Simulation summary

zinc sulfide (space group P6<sub>3</sub>mc), under 5 GPa by DFT-r2SCAN -> V/N 18 Å3/atom [experiment: ZnS (4-layer polytype, P63mc) at ambient pressure: volume = 19.81 Å³/atom (diffraction)]
(NH<sub>4</sub>)<sub>8</sub>MnO<sub>4</sub>(IO<sub>4</sub>)<sub>7</sub> (space group P-4) by HSE06+D3 -> heat of formation -0.4 eV atom⁻¹